Calculated properties

## Zn$_{4}$SSe$_{3}$ (Cm, no. 8), (001) in-plane biaxial strain of -1.5%
HSE results
computed minimum direct band gap: 2.582 eV

## Ca$_{2}$Ga$_{2}$O$_{5}$ (Ima2, no. 46), (001) in-plane biaxial strain of +1%
GW (G0W0@HSE06) results
computed minimum direct band gap: 4.620 eV

## HgZnS$_{2}$ (Pmc2$_{1}$, no. 26), (010) facet, film thickness 6.9 Å
HSE results
computed minimum direct band gap: 2.288 eV

## Cd4SSe2Te (P-4m2), +1% uniaxial strain along [001]
LDA results
computed minimum direct band gap: 0.225 eV

## TlGaSSe (P3m1, no. 156), +2.25% strain along [1$\bar{1}$00], no Poisson relaxation
B1WC results
computed minimum direct band gap: 0.911 eV

## B20 RuGe, -0.75% strain applied along the [001] axis
r2SCAN0 results
remark: doubtful
computed minimum direct band gap: 1.436 eV
experiment: unstrained RuGe (B20 cubic, P213): band gap = 0.15 eV (ceramic, electrical resistivity)

## tetragonal CHN
r2SCAN+D3(BJ) results
computed minimum direct band gap: 7.311 eV

## CsRbLa$_{2}$O$_{4}$ (P$\bar{6}$m2, no. 187), (11$\bar{2}$0) facet, film thickness 7.4 Å
HSEsol results
computed minimum direct band gap: 2.816 eV

## CuAl$_{3}$As$_{2}$S$_{2}$ (P$\bar{4}$m2, no. 115), constrained to the CuAl$_{3}$As$_{2}$Se$_{2}$ lattice
GGA-PBEsol results
computed minimum direct band gap: 0.748 eV

## ordered Sn₀.₅Ge₀.₅Se₀.₁₂₅S₀.₁₂₅Te₀.₇₅ (No. 2)
PBE0 results
computed minimum direct band gap: 0.969 eV

## rock-salt RbF (Fm-3m), -2% uniaxial strain along [110]
HSEsol results
computed minimum direct band gap: 7.785 eV
experiment: unstrained RbF (rock salt, Fm-3m): band gap = 10.3 eV (mostly low-temperature values)

## calcium ferrite-type SrIn$_{2}$O$_{4}$, +2.4% strain applied along the [001] axis
HSE results
computed minimum direct band gap: 3.475 eV
experiment: unstrained SrIn2O4 (tunnel structure, Pnma): band gap = 3.6 eV